Calculated properties

Crystal, Symmetry, Case, Method, Volume [Å³ per atom], lab value
Pt0.762Ir0.238S2, No. 164, random substitutional alloy, r2SCAN+rVV10, 18, -
rhombohedral Ba2Re6S11, No. 167, -, r2SCAN, 21, volume 20.44 Å³/atom (diffraction)
orthorhombic Li3NbO3, No. 31, -, r2SCAN, 9, -
V2O3F, Cmcm, -, r2SCAN+U, 11, -
Y2AgIn8, P4/mmm, -, r2SCAN, 25, -
orthorhombic AsF5Sr, No. 57, -, r2SCAN, 15, -
Mg7MnO8, P4/mmm, -0.5% uniaxial strain along [110], r2SCAN, 9, -
monoclinic FeMnO8P2, No. 11, -, r2SCAN+U, 11, -